{"formula": "Zn3Al2Se6", "sg": "R3", "xc": "r²SCAN", "main Raman peak position [1/cm]": 124, "percent area of the most intense Raman band": 44, "Raman scattering efficiency of the most intense mode [×10⁻⁹ per cm per sr]": 540, "summed Raman efficiency ΣS_i (all peaks) [×10⁻⁹ per cm per sr]": 1200, "Tr(ε∞)/3": 5.79}
{"formula": "GeO2", "sg": "Ama2", "xc": "r²SCAN", "main Raman peak position [1/cm]": 405, "percent area of the most intense Raman band": 79, "Raman scattering efficiency of the most intense mode [×10⁻⁹ per cm per sr]": 250, "summed Raman efficiency ΣS_i (all peaks) [×10⁻⁹ per cm per sr]": 310, "Tr(ε∞)/3": 2.60, "measured": "GeO2 (P42/mnm): electronic permittivity 4.4 (along c)"}
{"formula": "PN2H", "sg": "P212121", "xc": "r²SCAN", "main Raman peak position [1/cm]": 545, "percent area of the most intense Raman band": 28, "Raman scattering efficiency of the most intense mode [×10⁻⁹ per cm per sr]": 170, "summed Raman efficiency ΣS_i (all peaks) [×10⁻⁹ per cm per sr]": 610, "Tr(ε∞)/3": 3.53}
{"formula": "PtSi3As2", "sg": "P1", "xc": "r²SCAN", "main Raman peak position [1/cm]": 314, "percent area of the most intense Raman band": 15, "Raman scattering efficiency of the most intense mode [×10⁻⁹ per cm per sr]": 8700, "summed Raman efficiency ΣS_i (all peaks) [×10⁻⁹ per cm per sr]": 59000, "Tr(ε∞)/3": 18.81}